RS-DDH predicts that GaInO3 (Cmc21) has a calculated smallest direct gap of 4.144 eV. Experimentally, GaInO3 (β-Ga2O3 type, C2/m) has a band gap of 3.3 eV (approximate).

r2SCAN gives vacancy-ordered double perovskite cesium hafnium bromide (Fm-3m) (keeping the Cs2HfCl6 lattice) a calculated smallest direct gap of 3.539 eV.

HSE06 gives the (11-20) facet of BaSnZn (P63/mmc) (9.3 Å thick film) a calculated smallest direct gap of 0.514 eV.

r2SCAN gives AgGaGeSe4 (I-4) a calculated smallest direct gap of 1.688 eV. Measurements on Ag0.5Ga0.5Ge0.5Se2 (alloy, I-42d) find a band gap of 2.01 eV (UV-Vis diffuse reflectance).